At the r²SCAN level, a substitutional Zr impurity at the Al site adjacent to a native N interstitial (Zr_Al–N_i) in wurtzite AlN (space group P6_3mc) shows a binding energy for (Zr_Al–N_i)[2+] formed from Zr_Al[+] + N_i[+] (energy released on pairing) of -0.56 eV, a binding energy for (Zr_Al–N_i)[+] formed from Zr_Al[+] + N_i[0] (energy released on pairing) of 0.91 eV, a binding energy for (Zr_Al–N_i)[0] formed from Zr_Al[+] + N_i[-] (energy released on pairing) of 1.70 eV and a binding energy for (Zr_Al–N_i)[2-] formed from Zr_Al[-] + N_i[-] (energy released on pairing) of 2.94 eV.

At the r2SCAN+U level, the lithium cerium nickel oxide Li2CeNiO4 (space group I-4m2) shows a m_h* (ab plane) of 2.8 m₀ and an effective mass of holes in the c direction of 0.90 m₀.

At the r²SCAN level, the Mg-Ga-Al compound MgGa12Al6 (space group R-3) shows a spectral width of the hyperbolic regime of 0.00 eV and an absorptive part ε_2 of the interband dielectric function averaged from 800 to 2500 nm of 118.

At the r2SCAN+rVV10 level, TeSeF (space group P-1) shows an unscreened Drude plasma frequency ħω_p of 1.68 eV, an unscreened plasma energy (minimum over polarisation directions) of 0.20 eV, a lowest bulk plasmon energy of 17.48 eV, an absorptance averaged over the solar spectrum in the opaque limit of 57 % and a spectral width of the hyperbolic regime of 0.45 eV.

At the PBEsol level, NaLaCo4O8 (space group F-43m) shows an electron effective mass of 1.18 m₀.

As measured, TiO2 (anatase, I41/amd) has a surface ionisation energy of 7.3 eV (valence band maximum relative to vacuum). According to r²SCAN, the baddeleyite-type TiO2(010) surface (terminated by half a layer of O over O, from the bulk band edges) has an E_vac − E_VBM of 8.1 eV.

At the r²SCAN level, EuGe2-type CaSi2 (space group P-3m1) shows a spectral position of the reflectivity minimum of 460 nm and a reflectance at the dip of 39 %.

At the HSE06 level, ZrPt3 (space group I4/mmm) (on the lattice of ZrAl3) shows a calculated E_g of 0.0 eV.

According to PBEsol, TaVGa (space group Imma) (-0.5% biaxial strain in the (100) plane) has a lowest Γ-point phonon frequency excluding acoustic modes (imaginary reported as negative) of 112.5 cm-1.

At the PET-MAD-S 1.6 (machine-learned potential) level, ScAgCuZn (space group F-43m) shows a bulk modulus K of 93 GPa.

According to r²SCAN, the copper gallium silicide Cu5GaSi (space group Cmcm) has a perceptual lightness L* of 83, an a* value of 3, a CIELAB yellow-blue coordinate b* of 2 and a C* value in CIELAB color space of 3.

At the r2SCAN with HSE06's shift level, amorphous Ge37Te30S19Se14 (remark: a learned potential made the glass) shows an optical constant n at 1550 nm of 3.224.

At the r2SCAN+rVV10 level, the potassium bismuth chloride KBi2Cl7 (space group P-1) shows a principal component of the electric field gradient at the potassium site of -0.56 ×10²¹ V/m², an asymmetry parameter η of the K EFG tensor of 0.58, a K quadrupolar coupling magnitude of 0.818 MHz and a max. NQR freq. (K) of 0.431 MHz.

According to r²SCAN, the Mn-Cu-Zn compound MnCuZn6 (space group P4/mmm) has a bulk modulus K of 106 GPa.

According to r2SCAN+rVV10, Cu(IO3)2·2H2O (space group P21/c) has a specific heat capacity at constant volume c_V (T = 298 K) of 0.515 J g⁻¹ K⁻¹.

Experimentally, Ir (Fm-3m) has an electron–phonon coupling constant of 0.33 (by McMillan's formula, from Tc and Debye temperature with mu* = 0.13). According to PBEsol, fcc Ir (space group Fm-3m) has a λ of 0.393 and a conduction-electron mean free path at 300 K of 9.255 nm.

At the r²SCAN level, the Nb-V-Mo compound Nb6VMo (space group I4/mmm) shows a real part ε_1 of the complex permittivity for 633 nm light of -3.6 and an absorptive part ε_2 of the complex permittivity for 633 nm light of 22.

At the r²SCAN level, RaSrZrSnO6 (space group F-43m) shows an O quadrupolar coupling magnitude of 2.88 MHz and a max. NQR freq. (O) of 0.826 MHz.

According to HSE06, the (001) facet of Sr-Ca-Sn compound SrCa3Sn2 (space group Pmc2_1) (terminated by Sr over Ca, from the bulk band edges) has a CBM depth below vacuum of 1.6 eV.

According to r²SCAN, wurtzite BeS (space group P6_3mc) has an elastic stiffness constant C11 of 196 GPa, an elastic stiffness constant C12 of 55.3 GPa, an elastic stiffness constant C13 of 36.3 GPa, an elastic stiffness constant C33 of 226 GPa and an elastic stiffness constant C44 of 58.2 GPa.

Experimentally, Mo2Se3Te (alloy, P63/mmc) has an optical gap of 1.42 eV (1 layer, photoluminescence peak). At the HSE06 level, a neutral Se vacancy (site 3 of 3) in Mo2Se3Te (space group R3m) (24-atom cell) shows a calculated largest energy gap near the Fermi level of 0.375 eV and a calculated energy gap between occupied and unoccupied states of 0.375 eV.

According to PBEsol, Ta2Nb4As3Sb3 (space group Cm) has a formation energy of -0.4 eV per atom.

According to r2SCAN+U, YCu3O4 (space group Pm-3n) has a cell volume per atom of 11 Å³/atom.

At the r2SCAN+rVV10 level, the cadmium zinc telluride CdZnTe2 (space group Cm) shows a first-order pressure coefficient of the electronic gap of 80.7 meV/GPa, a calculated derivative of the band gap with respect to ln V of -3.80 eV, a calculated dE_g^dir/d ln V of -3.80 eV and a bulk modulus of 47.1 GPa.

At the r²SCAN level, AgInGeS3 (space group Cmcm) shows a hull distance of 97 meV/atom, a cohesive energy of the solid of 3.39 eV per atom and a ρ of 4.99 g/cm3.

According to r2SCAN+rVV10, the cesium copper sulfide CsCuS3 (space group C2/c) has a cell volume per atom of 25 Å³/atom.

According to r²SCAN, the Mg-Hf-Rh compound MgHf3Rh4 (space group R-3m) has a spectral position of the reflectivity minimum of 530 nm and a reflectance at the dip of 33 %.

According to r2SCAN with HSE06 band edges, a substitutional Er impurity at the Ba site (ErBa) in barium aluminum niobium oxide BaAlNbO5 (space group C2/c) (remark: further charges may be stable) has a zero-phonon energy for hole capture at a centre of charge 0 of 3.86 eV, a reorganization energy for hole capture by the q = 0 defect of 0.75 eV, a mean phonon energy of the q → q + 1 hole-capture transition with q = 0 of 87 meV, a lower limit on the Huang–Rhys factor for hole capture by a center of charge 0 of 8.6, a ΔE_b (classical, nonradiative hole capture, q = 0) of 3.20 eV and a PL peak position for radiative hole capture by the 0 charge state of 3.10 eV.

At the r2SCAN+rVV10 level, YbOBr (space group P4/nmm) (at 300 K) shows a third- to second-order force ratio F_3/F_2 in percent at classical thermal displacements of 15, a percentage contribution of four-phonon processes to the scattering of heat-carrying phonons of 14 and a wave-like tunneling share of κ_L in percent of 2.

At the PBEsol level, the (001) facet of indium gallium aluminum selenide InGa2AlSe6 (space group C2/c) (film 13.0 angstroms in thickness) shows a CBM depth below vacuum of 4.9 eV.

At the HSE06 level, cubic Ge(110) with a cubic AlP(110) overlayer, fit 3 (remark: this method missed its lab check) shows a valence band offset E_v(film) − E_v(substrate) of -1.77 eV and a conduction band offset E_c(film) − E_c(substrate) of -0.22 eV.

At the r2SCAN+rVV10 level, orthorhombic Cu3AsS4(110) grown on orthorhombic AlGaN2(010) [wurtzite (10-10)] shows an interface separation energy of 0.798 J/m², a closest atomic contact across the interface of 1.94 angstrom and an interface dipole potential of 0.0643 eV.